Simulation summary

NaSr3PdO6 (space group R-3c) by r2SCAN => C_V,m at 50 K 38 J/(mol K), C_V,m at 100 K 108 J/(mol K), C_V,m at 200 K 194 J/(mol K), C_V,m at 298 K 230 J/(mol K), C_V,m at 600 K 262 J/(mol K), C_V,m at 1000 K 270 J/(mol K)
Pd8SnBi2 (space group Immm) by r2SCAN => E_above_hull 28 meV/atom, cohesive energy 4.01 eV atom⁻¹, DOS(E_F) 0.40 per eV per atom, Sommerfeld parameter γ from the bare DOS at E_F 10.3 mJ/(mol K²), theoretical density 11.81 g cm⁻³, ΔE_f with SOC -0.281 eV atom⁻¹
SrMg2P2 (space group P-3m1) by PET-OMAD-S (machine-learned potential) => lowest optical-branch frequency at the BZ center (negative for an imaginary mode) 130.0 1/cm, orientation-averaged linear thermal expansion coefficient α_L(300 K) 13.48 ppm/°C, linear thermal expansivity normal to the c-axis at 300 K 10.10 ppm/°C, c-axis coefficient of thermal expansion (CTE) at 300 K 20.26 ppm/°C, overall Grueneisen parameter (T = 300 K) 1.310, C_p(300 K) 115.10 J/(mol K)
As2Se3 (space group C2/m) by a learned potential, harmonic, on a structure that the potential relaxed and DFT didn't => upper edge divided by lower edge of the lowest-frequency gap in the phonon spectrum computed with a machine-learning force field (1 without a gap) 1, vibrational zero-point energy calculated with a machine learning force field 25.3 meV/atom, MLIP vibrational entropy S_vib at 298 K 196.0 J/(mol K) [experiment: As2Se3 (phase not stated): standard entropy 46.5 cal/(mol K) (298 K)]
NiCo3Si4 (space group R3) by PET-OMAD-S (machine-learned potential) => lowest optical-branch frequency at the BZ center (negative for an imaginary mode) 179.9 1/cm, orientation-averaged linear thermal expansion coefficient α_L(300 K) 9.360 ppm/°C, linear thermal expansivity normal to the c-axis at 300 K 9.373 ppm/°C, c-axis coefficient of thermal expansion (CTE) at 300 K 9.333 ppm/°C, overall Grueneisen parameter (T = 300 K) 1.873, C_p(300 K) 173.60 J/(mol K)
WB2 (space group Pmmn) by r2SCAN => lowest optical-branch frequency at the BZ center (negative for an imaginary mode) 170.0 1/cm, orientation-averaged linear thermal expansion coefficient α_L(300 K) 4.019 ppm/°C, overall Grueneisen parameter (T = 300 K) 1.381, C_p(300 K) 48.15 J/(mol K), entropy S at T = 298.15 K 40.80 J/(mol K) [experiment: WB2 (P63/mmc): linear thermal expansion coefficient 3.6 10⁻⁶/K (in the basal plane, 300 K, high-temperature X-ray powder diffraction)]
Co2(OH)3Cl (space group C2/m) by r2SCAN+U => C_V,m at 50 K 24.3 J/(mol K), C_V,m at 100 K 63.0 J/(mol K), C_V,m at 200 K 115.2 J/(mol K), C_V,m at 298 K 145.8 J/(mol K), C_V,m at 600 K 181.8 J/(mol K), C_V,m at 1000 K 196.2 J/(mol K)
V2Al5Fe (space group P-4m2) by PBEsol+DMFT (remark: not the ground state) => Sommerfeld coefficient γ 27.008 mJ/(mol K²)